Computed values

Task: estimate the DFT-PBEsol result for the tantalum niobium germanide TaNbGe (P3m1) (remark: without LO-TO splitting).
Answer: top zone-centre optical mode 277 cm⁻¹

Q: What does MACE-MPA-0+D3(BJ) (machine-learned potential) give for a neutral O vacancy (6-fold site) in KBa3Ru2O9 (P63/mmc) (30-atom cell, from the pure elements)?
A: The formation enthalpy is 2.95 eV.

Task: estimate the DFT-PBE result for ordered Sn0.5Si0.5C (P-4m2).
Answer: static ε_r 12.5

Q: What does DFT-HSE06 give for Zr3GeO8 (I-42m)?
A: The calculated bandgap energy is 5.73 eV.

Q: What does DFT-HSE06 give for BeGe2Te (R3m)?
A: The calculated bandgap energy is 0.72 eV.

Task: estimate the DFT-PBE result for AgPb3 intermetallic (Pm-3m).
Answer: electronic DOS in a window of about ±0.4 eV centered on the Fermi energy 0.419 states/eV per atom

Q: What does DFT-PBEsol give for rock-salt strontium telluride (Fm-3m)?
A: The average volume per atom is 36.2 Å³/atom.

Q: What does DFT-PBE give for Li2SO4·H2O (P21)?
A: The average volume per atom is 10.8 Å³/atom.
In the lab, it shows a volume of 10.33 Å³/atom (diffraction).